crystal  space group  case  theory  remark  result  experiment
InAlAsSb  Pmm2  -  GGA-PBEsol  -  atomic volume 28 Å³/atom  -
Ba5GeSi2  I4/mcm  -  r²SCAN  -  (ρλ)_max (worst transport axis) 194 ×10⁻¹⁶ Ω m²  -
Ti3Ni4Sb4  I-42m  -  r²SCAN  -  rate of change of the band gap with pressure 0.9 meV/GPa; computed change in band gap per unit volumetric strain -0.11 eV; computed direct-gap volume deformation potential aV -1.13 eV; bulk modulus under hydrostatic loading 125 GPa  -
amorphous C–H (95 at.% C and 5 at.% H, mass density 3.186 g cm⁻³)  -  -  r2SCAN+rVV10  a learned potential made the glass; the glass is under strong stress; this method failed its lab check; its conductivities tend to be low  κAF(600 K) 3.79 W m-1 K-1  -
RbHoS2 (10-14)/InGaZnO4 (11-20) interface  -  -  r2SCAN+rVV10  -  interfacial work of separation 1.52 J m⁻²; d_min (film–substrate) 2.21 Å; interface dipole potential step ΔV -1.47 eV  -
Cu3Au-type MnNi3  -  (111) facet, terminated by MnNi3 over MnNi3  r²SCAN  -  surface energy σ 2.2 J m⁻²  -
Ba1 La1 Mg4 Pt2  Amm2  -  r²SCAN  -  plasma energy 3.13 eV; root mean square (RMS) electron velocity on the Fermi surface 3.99 ×10⁵ m/s; bulk resistivity × electron mean free path 21.8 ×10⁻¹⁶ Ω m²; plasma frequency along the direction where it is lowest 2.36 eV; plasma frequency along the direction where it is highest 3.89 eV; product of resistivity and electron mean free path along the most favourable axis 14.6 ×10⁻¹⁶ Ω m²  -
Ba2 Se2 Te1  I4/mmm  N-for-Se substitution  r2SCAN+rVV10 with HSE06 band edges  -  zero-phonon energy for electron capture at a centre of charge 0 1.27 eV; Franck–Condon shift for electron capture at charge 0 0.46 eV; average phonon energy ⟨ħω⟩ for electron trapping at a defect of charge 0 28 meV; lower-bound Huang-Rhys factor for capture of an electron by the defect with charge 0 16.4; configuration-coordinate crossing-point barrier for electron capture by the 0 charge state 0.35 eV; peak photon energy emitted if electron capture by the 0 charge state is radiative 0.81 eV  -
Ca3 Cd1 O4  Pmmm  -  HSE  -  electron effective mass 0.36 mₑ  -
Cu7 Zn2  P-62m  neutral Cu monovacancy (11-fold site), supercell of 27 atoms, under zinc-rich conditions  optPBE-vdW  doubtful: it includes the strain energy of another functional's geometry  energy of formation 0.5 eV  -
Cs2MgH4  I4/mmm  -  PET-MAD-S 1.6+D3(BJ) (machine-learned potential)  without LO-TO splitting  top zone-centre optical mode 1121 cm-1  -
BaAg2SiSe2S2  C2  -  HSE  -  computed electronic band gap 1.6 eV  -
Co4 Y1 Zn8  I4/mmm  -  r²SCAN  -  net spin moment 0.4 μB per atom  -
Ta5B2Ge  I4/mcm  Al substituting for B, 25% Al  MN12-L  -  electronic DOS in a window of about ±0.4 eV centered on the Fermi energy 0.361 states/eV per atom  -
CuCrSe2  R3m  at 10 GPa  r2SCAN+rVV10  -  net spin moment 0.8 μB per atom  -
Mg2Mo3O8  P63mc  -  r2SCAN+U  -  rms thermal displacement of Mg atoms parallel to c at 298 K 0.066 Å; Mg RMS displacement ⊥ c at 298 K 0.071 Å; rms thermal displacement of Mo atoms parallel to c at 298 K 0.056 Å; Mo RMS displacement ⊥ c at 298 K 0.051 Å; rms thermal displacement of O atoms parallel to c at 298 K 0.070 Å; O RMS displacement ⊥ c at 298 K 0.068 Å  -
Cl9 K3 Na1 Ni2  P-3m1  -  r2SCAN+U  -  formation energy per atom -1.5 eV/atom  -
MnVI4  P2/m  -  r2SCAN+U+rVV10  -  average partial charge on manganese by Bader partitioning 1.21 e; average partial charge on vanadium by Bader partitioning 1.22 e; average partial charge on iodine by Bader partitioning -0.61 e  -
Fe1 In2 S4  P-3m1  -  HSE  -  computed lowest direct bandgap 1.80 eV  Fe1 In2 S4 (alloy, Fd-3m): band gap = 1.45 eV (80 K, optical transmission)
amorphous N21W79  -  -  r²SCAN  a learned potential made the glass; some cells are partly ordered  dens. 17.0 g/cm³  -
Nd2Pt2O7  Fd-3m  -  r²SCAN  -  static εr 15  -
La1 Pd6 Si4  P-6m2  -  r²SCAN  -  L* (CIELAB colour) 73; CIE a* 3; color parameter b* -2; CIE 1976 a,b chroma 3  -
Cd5Se3Te2  R3m  -1.5% uniaxial strain along [0001]  N12  -  energy relative to the unstrained structure 1.428 meV/atom; stress along the uniaxial loading direction (positive for tension) -0.847 GPa  -
As1 C2 Nb4 Zn1  P-6m2  -  r²SCAN  -  B0 181 GPa  -
Pt4Si  P4/nmm  -  PBEsol with spin–orbit coupling  -  electron-phonon coupling parameter λep 0.22; proportion of the total e-ph coupling strength λ carried by the three lowest-lying branches 22 %; superconducting transition temperature 0.00 K; superconducting Tc from anisotropic theory 0.00 K; electronic specific heat coefficient γ including electron-phonon enhancement 6.0 mJ/(K² mol of formula units); spin-summed density of states at the Fermi energy 0.41 per eV per atom  -
In3 S3 Sb1  Cm  -  PET-OMAD-S (machine-learned potential)  -  min. optical phonon freq. at Γ (imag. as negative) -44.42 cm-1  -
Ca1 In2 Pd5  Immm  -  r²SCAN  -  plasma energy 4.05 eV; root mean square (RMS) electron velocity on the Fermi surface 5.99 ×10⁵ m/s; bulk resistivity × electron mean free path 20.7 ×10⁻¹⁶ Ω m²; plasma frequency along the direction where it is lowest 3.13 eV; plasma frequency along the direction where it is highest 5.13 eV; product of resistivity and electron mean free path along the most favourable axis 15.8 ×10⁻¹⁶ Ω m²  -
Ce1 H1 Te1  P-6m2  -  r²SCAN  -  hull distance 0.0 meV/atom; cohesive energy (E_coh) 4.25 eV/atom; mass per unit volume 6.69 g/cm³; energy of formation including the spin-orbit interaction -1.387 eV/atom  -
Au2 Hg1 S3 Se1 Si1  Cm  fixed Ag2HgSiS3Se cell  BEEF-vdW  doubtful: the gap is so narrow that the bands may be inverted  electron effective mass 0.34 mₑ  -
Ca8 N3 P2  C2/m  -  r²SCAN  -  shear modulus of elasticity 25.0 GPa; Young's modulus (Y) 64.6 GPa; Poisson's ratio σ 0.29; mass per unit volume 2.33 g/cm³; bulk modulus under hydrostatic loading 51.0 GPa; AU 1.1  -
Cu2 Mg11 S12  R-3m  -  r²SCAN  -  ε_elec from r2SCAN 5.28  -
rhombohedral Cs4PbBr6  -  -  B3LYP  -  computed electronic band gap 5.2 eV  optical gap = 3.9 eV (Pb2+ A-band transition energy)